Compound; Space group; System; experimental value; Theory; Remark; Result
Ba₅LaO₆; C2/m; -; -; r2SCAN; -; "vibrational contribution to the free energy at 50 K 32 meV per atom; vibrational contribution to the free energy at 100 K 28 meV per atom; vibrational contribution to the free energy at 200 K 8 meV per atom; vibrational contribution to the free energy at 298 K -22 meV per atom; vibrational contribution to the free energy at 600 K -157 meV per atom; vibrational contribution to the free energy at 1000 K -394 meV per atom"
CsZr₃InSb₄; P6/mmm; (0001)-oriented surface; -; r2SCAN+rVV10; -; surface energy γ 0.51 J/m²
Ba4TiSb4; P42/nmc; self-trapped hole; -; r2SCAN+rVV10; no self-trapped carrier was found; polaron binding energy 0.00 eV
monoclinic NbSb₂(20-1)/cubic Gd₂O₃(110); -; -; -; r2SCAN+rVV10; this method failed a lab check: work of separation; ideal work of separation (W_sep) 0.775 J/m²
MnCrO4; C2/m; -; -; r2SCAN+U; -; "electron mass parallel to the b-axis 2.6 m_0; conduction-band effective mass 7° off the bc-plane normal 4.9 m_0; electron mass 7° off the c-axis 8.8 m_0"
TaP; P-6m2; -; -; r2SCAN; -; volume 15.8 Å³/atom
Be₃Al₂Si₆O₁₈ beryl; -; -; bulk modulus = 181 GPa (beryl, 298 K, adiabatic, isotropic average); r2SCAN; -; "band gap pressure coefficient 25.4 meV/GPa; calculated dE_g/d ln V -4.72 eV; calculated change in the smallest direct energy gap per unit volumetric strain -4.85 eV; bulk modulus (K) 186 GPa"
YSbO₄; I4₁/amd; -; -; MACE-MPA-0 (machine-learned potential); -; lowest q = 0 optical phonon frequency ν_opt (minus sign if imaginary) 67.36 1/cm
RbK₂TiBr₆; P1; -; -; r2SCAN+U+rVV10; -; "electric field gradient V_zz at Rb 1.45 ×10²¹ V/m²; Rb quadrupolar asymmetry parameter η_Q 0.26; abs(C_Q) for Rb 4.69 MHz; highest-frequency Rb NQR line 2.37 MHz; electric field gradient V_zz at Ti 8.83 ×10²¹ V/m²; Ti quadrupolar asymmetry parameter η_Q 0.07"
MoRh₃Al₂; P4/mmm; -; -; SevenNet-l3i5 (machine-learned potential); -; E_form -0.74 eV atom⁻¹
LaZnIn₂; Cmcm; -; -; r2SCAN; -; "absorption cross section per particle volume (C_abs/V) for a small sphere immersed in water, 400 to 700 nm 12 μm²/μm³; absorption cross section per particle volume (C_abs/V) for a small sphere immersed in water, 700 to 1350 nm 3.9 μm²/μm³"
ScMg2Ti4C2; R-3m; -; -; r2SCAN; -; volume 16.3 Å³/atom
Si2ON2; Cmc21; N vacancy, in the growth that favours it most; -; r2SCAN with HSE06 band edges; further charges may be stable; defect formation energy with E_F halfway between the VBM and CBM 3.59 eV
RbKO; P4₂/mmc; -; -; PBEsol; -; "lowest q = 0 optical phonon frequency ν_opt (minus sign if imaginary) 30.28 1/cm; orientationally averaged electronic relative permittivity ε_r,∞ 3.416; zero-frequency electronic refractive index (directional average) 1.848"
Sr₂CuZnGa₂; Ibam; -; -; r2SCAN; -; bulk modulus B_0 41 GPa
La3Te4; I-43d; -; -; r2SCAN+rVV10; -; "elastic shear modulus 25 GPa; E-modulus 66 GPa"
a-O₀.₇₁₄₃Nb₀.₂₈₅₇; -; Cl-on-O substitution (Cl_O); -; HSE06; "this method missed its lab check; a learned potential made the glass"; "standard deviation over sites of the vertical charge transition level above the VBM, charge 0 to +1 0.34 eV; standard deviation over sites of the vertical charge transition level above the VBM, charge -1 to 0 0.28 eV"
SrSb₂S₄; Cc; -; -; r2SCAN+rVV10; -; m_e* 0.86 m_0
ordered BaSe₁.₅S₀.₅; P1; -; -; r2SCAN and r2SCAN+rVV10; signs depend on the cell's orientation; "r22^ion 0.67 pm/V; r31^ion -0.41 pm/V; r11^ion -0.54 pm/V; r12^ion 0.43 pm/V; r13^ion 0.34 pm/V; r63^ion -0.42 pm/V"
SrY₂RhO₆; P2₁/c; (0 0 1)-oriented surface, terminated by O over O and SrRh, from the bulk band edges; -; r2SCAN; -; surface ionisation energy 3.92 eV
Sr₂PtI; P2₁/m; -; -; r2SCAN+rVV10; -; volume 32.1 Å³/atom
In₂GaN₃; P-3m1; under biaxial strain of +2% in the (0001) plane; -; PBEsol; -; volume 11.9 Å³/atom
Cs₃NaIrO₆; R-3c; -; -; r2SCAN; -; hole effective mass along the c axis 4.7 m_0
Hf2Pt2In; P4/mbm; -; -; r2SCAN; -; "Hf–Pt nearest-neighbor distance 2.74 Å; Pt–In nearest-neighbor distance 2.96 Å"
MgV4O8; Pm; -; -; HSE06; -; "optical permittivity ε_opt 5.79; real part of the refractive index 2.41; linear birefringence 0.449; reflectivity below the band gap 0.170; electronic polarizability 20.2 Å³ per formula unit"
BaIrSn₂Ge; I4mm; -; -; r2SCAN; -; "interband contribution to ε_2 at 0.5 eV 32; interband contribution to ε_2 at 0.75 eV 28; interband contribution to ε_2 at 1 eV 35; interband contribution to ε_2 at 1.25 eV 37; interband contribution to ε_2 at 1.5 eV 25; interband contribution to ε_2 at 2 eV 16"
WMo₂Co; R-3m; -; -; PBEsol+DMFT; -; "largest long-lived d-shell local moment in the paramagnetic state 0.590 Bohr magnetons; largest unscreened (instantaneous) d-shell local moment 1.769 Bohr magnetons; mass enhancement factor 1.507"
Ti₄RuAu; P4/mmm; -; -; r2SCAN; -; "density ρ 8.405 g/cm^3; mean NN distance 2.736 Å; cell length a 3.039 Å; lattice parameter c 10.47 Å; average distance from the Ti site to its first coordination shell 2.876 Å"
SrAu₂SiSe₄; I222; (0 0 1)-oriented surface, terminated by 2 Se over SrAu₂Si, from the bulk band edges; -; r2SCAN+rVV10; -; surface ionisation energy 5.43 eV
Cd₂Ge₂As₃P; C2; -; -; r2SCAN+rVV10 and r2SCAN; -; "electron Fröhlich coupling constant 0.052; e⁻ polaron binding energy 1.5 meV; electron polaron effective mass 0.042 m_0; Frohlich coupling strength for holes 0.103; binding energy of the hole polaron 3.0 meV; mean longitudinal optical phonon energy 29 meV"
HgZn₂Te₃; P3m1; shear strain of +2.4% between the [1-100] and [11-20] directions; -; Stillinger-Weber (force field); -; "strain energy per atom 1.111 meV per atom; σ_shear 0.489 GPa"
perfluoropentacene (C₂₂F₁₄); -; -; C22F14 (P21/c): optical gap = 1.78 eV (film, spectroscopic ellipsometry); HSE06; -; calculated E_g^dir 0.75 eV